{"formula": "ordered Ga₀.₅Al₀.₅Sb", "sg": "R3m", "case": "substitutional O on the Sb site, 3a (0, 0, 0.12)", "xc": "HSE", "(+1/-1) defect level above the top of the valence band [eV]": 0.66, "(+1/-1) defect level below the bottom of the conduction band [eV]": 0.39}
{"formula": "KNiPaS₄", "sg": "P1̄", "xc": "r2SCAN shifted to the HSE06 gap", "n(0)": 2.56, "electronic contribution to the dielectric constant": 6.56, "refractive index at 589 nm": 3.03, "Δn (long-wavelength limit)": 0.409, "birefringence Δn at 589 nm": 0.805, "threshold energy for direct absorption of 1 per micrometer [eV]": 2.19}
{"formula": "Sr2PtGa2", "sg": "C2/m", "xc": "r²SCAN", "elastic constant C46 [GPa]": 0.8}
{"formula": "interfacial As impurity on an silicon lattice site, TiN(111) on 4H-SiC(0001)", "case": "3.05×10¹⁴ cm⁻²", "xc": "HSE", "remark": "the reference site may not be converged; a lone dopant may differ; an idealized interface; the same calculation in r2SCAN failed its lab check on Si and Ge", "dopant energy at the interface minus that in bulk 4H-SiC [eV]": -0.74}
{"formula": "Zr₃C₂Bi", "sg": "P6₃/mmc", "xc": "r²SCAN", "electric field gradient Vzz at C [×10²¹ V/m²]": 0.47, "electric field gradient asymmetry η at the carbon nucleus": 0.00, "electric field gradient Vzz at Bi [×10²¹ V/m²]": -54.8, "electric field gradient asymmetry η at the bismuth nucleus": 0.00, "magnitude of the Bi quadrupole coupling constant [MHz]": 560, "highest Bi NQR frequency [MHz]": 93.3}
{"formula": "ZrTi₂Ni₂Pd₂As₄", "sg": "Pm", "case": "p-type carriers", "xc": "HSE06 + SOC", "900 K Seebeck coefficient when doped to 1e+18 carriers per cubic centimeter [μV K⁻¹]": 1, "900 K Seebeck coefficient when doped to 1e+19 carriers per cubic centimeter [μV K⁻¹]": 2, "900 K Seebeck coefficient when doped to 1e+20 carriers per cubic centimeter [μV K⁻¹]": 9, "900 K Seebeck coefficient when doped to 1e+21 carriers per cubic centimeter [μV K⁻¹]": 43}
{"formula": "Ag4Cu3F10", "sg": "I4/mmm", "xc": "r²SCAN", "formation energy [eV per atom]": -1.48}
{"formula": "BaSi₂P₂", "sg": "P4₂mc", "case": "T = 300 K", "xc": "r²SCAN", "third- to second-order force ratio F3/F2 in percent at classical thermal displacements": 18, "percent of heat-carrying phonon scattering due to four-phonon processes": 7, "percentage contribution of tunneling to thermal conductivity": 5}
{"formula": "ZnV₃O₇", "sg": "Pnma", "xc": "PBEsol+DMFT at 600 K, paramagnetic", "largest instantaneous local magnetic moment along one axis from DMFT [μ_B]": 1.60, "maximum single-axis long-lived local moment of the paramagnetic phase from DMFT [μ_B]": 1.01, "DMFT band gap in the paramagnetic phase [eV]": 1.0}
{"formula": "Ti₄RhPd₃", "sg": "P4/mmm", "xc": "r²SCAN", "atomic volume [Å^3/atom]": 15.3}
{"formula": "La₂LuS₃", "sg": "P3̄m1", "xc": "r²SCAN", "colour parameter L*": 72, "a* value": 16, "CIE b*": 26, "CIELAB chroma C*": 31}
{"formula": "CdP₂", "sg": "I4₁22", "xc": "r2SCAN+rVV10", "atomic volume [Å^3/atom]": 22.0, "experiment": "CdP2 (Pna21): volume = 23.07 Å³/atom (diffraction)"}